Calculated properties

B8 AlAs | GFN1-xTB (tight binding) (remark: doubtful: it relaxed to a cell whose proportions differ from the given one's by over 8%) | volume: 17 Å³ per atom; vs observed: AlAs (F-43m): volume = 22.67 Å³/atom (diffraction)
orthorhombic ordered Sn₀.₅Ge₀.₅Se₀.₅Te₀.₅ (Pmmm, No. 47), external pressure of 1 GPa | PET-MAD-S 1.6 (machine-learned potential) | volume: 27 Å³ per atom
tetragonal CuHfSc₂ (P4/mmm, No. 123) | vdW-DF3-opt2 | volume: 19 Å³ per atom
BaBiO(AsO4) (C2/m) | r2SCAN | volume: 16 Å³ per atom
monoclinic C₁₄H₁₈Ag₂Br₄N₂ (P2₁/c, No. 14) | r²SCAN+rVV10 | volume: 12 Å³ per atom
tetragonal AuPd₃Yb₂Si₄ (P4̄m2, No. 115) | r2SCAN | volume: 17 Å³ per atom
rhombohedral PuAc₆O₁₂ (R3̄, No. 148) | r2SCAN | volume: 18 Å³ per atom
Hg4Zn2S3Te3 (P3m1), at 6 GPa | SOGGA | volume: 25 Å³ per atom
Li2Fe3SnO8 (Cc) | r²SCAN+U | volume: 10 Å³ per atom
tetragonal ordered CoGa₀.₈Al₀.₂ (P4/mmm, No. 123), uniaxial [110] strain of +0.75% | r2SCAN | volume: 11 Å³ per atom
tetragonal ordered Hf₁.₅Ti₀.₅Rh (P4mm, No. 99) | HSE06 | volume: 18 Å³ per atom
wurtzite InP (P63mc), -3% biaxial strain in the (10-10) plane | PBEsol | volume: 24 Å³ per atom; vs observed: unstrained InP (F-43m): volume = 25.27 Å³/atom (diffraction)